DFT results

We ran DFT (LDA) on VZn3 (Pm-3m) and found that its incompressibility is 150 GPa.
We ran r2SCAN+U on the (10-14) MgNi4O8 surface (R-3m) (terminated by a half-occupied layer of Ni over 2 O) and found that its surface relaxation Δz of the outer Ni atoms (relative to the slab center, outward positive) is 0.01 Å.
When O2Rb2Zn (Ibam) (same cell size and shape as K2ZnO2) is calculated with hybrid DFT (HSE06), the calculated min. direct gap is 4.187 eV.
When Ga5InSb29 (P3m1) is calculated with DFT-PBEsol, the mean atomic volume is 29.4 Å3/atom.
When RhScZr2 (P4mm) is calculated with DFT (r2SCAN), the hyperbolic window width is 0.00 eV and the mean ε2 over 800–2500 nm (interband only, no Drude term) is 43.
When AsCu2KS3 (P-1) is calculated with DFT (r2SCAN), the ⟨q_Bader⟩(K) is 0.83 e, the ⟨q_Bader⟩(Cu) is 0.50 e, the ⟨q_Bader⟩(As) is 0.74 e and the ⟨q_Bader⟩(S) is -0.86 e.
When MnPd5Bi (P4/mmm) (spins parallel) is calculated with optB86b-vdW, the maximum atom-resolved spin moment is 3.893 Bohr magnetons.
We ran DFT (r2SCAN) on Zr4ZnAlC2 (P-6m2) and found that its magnitude of e²qQ/h at the Al site is 18.7 MHz, its Al NQR frequency ν_NQR (highest line) is 5.62 MHz, its EFG tensor eigenvalue Vzz for C is 0.20 ×10²¹ V/m² and its quadrupole asymmetry parameter for carbon is 0.00.
We ran HSEsol on RaMgPH (P3m1) (-0.5% biaxial strain in the (0001) plane) and found that its calculated min. direct gap is 3.029 eV, its strain energy per atom is 0.660 meV/atom and its mean biaxial stress (tension positive) is -0.624 GPa.
When the (Zr_{Sc} + V_{O}) complex in cubic O3Sc2 is calculated with PBE0, the transition level ε(3+/2+) measured from the VBM is 3.38 eV, the transition level ε(2+/+) measured from the VBM is 4.05 eV, the transition level ε(+/0) measured from the VBM is 5.26 eV, the acceptor ionization energy (0/-) is 5.66 eV and the transition level ε(-/2-) measured from the VBM is 5.98 eV.
We ran hybrid DFT (HSE06) on N4PaSr2Y (P2/m) and found that its calculated electronic band gap is 1.78 eV.
We ran DFT (r2SCAN) on Li3Pa2Se6U (C2/m) and found that its Pa 6d partial density of states at the Fermi level per eV per Pa atom is 0.33, its Pa 5f partial density of states at the Fermi level per eV per Pa atom is 1.27, its U 6d partial density of states at the Fermi level per eV per U atom is 0.66, its U 5f partial density of states at the Fermi level per eV per U atom is 0.32 and its Se 4p partial density of states at the Fermi level per eV per Se atom is 0.042.
We ran DFT (r2SCAN) on CsErO7P2 (P2_1/c) (at T = 300 K) and found that its lattice thermal conductivity at a crystallite size of 100 nm is 0.76 W/(m K) and its isochoric volumetric heat capacity is 1.70 MJ/(m³ K).
When p-type carriers in orthorhombic perovskite F3NaZn is calculated with r2SCAN+SOC, the maximum power factor divided by relaxation time at room temperature is 37 ×10¹⁰ W/(m K² s), the maximum power factor divided by relaxation time at 600 K is 63 ×10¹⁰ W/(m K² s) and the maximum power factor divided by relaxation time at 900 K is 78 ×10¹⁰ W/(m K² s).
When MnGa2PuO8 (Cmmm) is calculated with hybrid DFT (HSE06), the calculated electronic band gap is 1.87 eV.
When Cl7Hg2K3 (I4/mmm) is calculated with r2SCAN+rVV10, the energy above the hull (EAH) is 62 meV/atom, the cohesive energy is 2.66 eV/atom, the theoretical density is 3.62 g/cm^3 and the ΔHf (incl. SOC) is -1.531 eV/atom.
We ran r2SCAN+rVV10 on AgCl4PbRb (P2_1/m) and found that its energy above the hull (EAH) is 67 meV/atom, its cohesive energy is 3.19 eV/atom, its theoretical density is 4.58 g/cm^3 and its ΔHf (incl. SOC) is -1.380 eV/atom.
When CuMg5Rh (Cmcm) is calculated with DFT (r2SCAN), the hyperbolic window width is 0.00 eV and the mean ε2 over 800–2500 nm (interband only, no Drude term) is 39.
When PbS (P21/m) is calculated with r2SCAN+rVV10, the incompressibility is 26 GPa. In experiments on PbS (Fm-3m), the bulk modulus is 52.9 GPa.
We ran DFT (r2SCAN) on Mg2O6PSc (C2/c) and found that its E_f is -3.04 eV/atom.
When MoZn13 (C2/m) is calculated with DFT (r2SCAN), the lightness in the CIE L*a*b* color space is 81, the a* coordinate in CIELAB color space is 1, the color parameter b* is -2 and the CIE 1976 a,b chroma is 2.
When Ca2MgMoO6 (C2/m) is calculated with hybrid DFT (HSE06), the high-frequency dielectric constant is 4.20, the optical refractive index is 2.05, the birefringence magnitude is 0.023, the optical reflectivity at photon energies below Eg is 0.119 and the optical polarizability is 14.2 Å³ per formula unit.
When GeSbTe (P3m1) is calculated with HSEsol, the calculated lowest direct bandgap is 0.55 eV, the theoretical density is 6.44 g/cm^3 and the energy above the lowest-energy combination of other phases is 33 meV/atom.
We ran GW (G0W0@r2SCAN) on lithiowodginite (LiO8Ta3) and found that its calculated electronic band gap is 5.34 eV.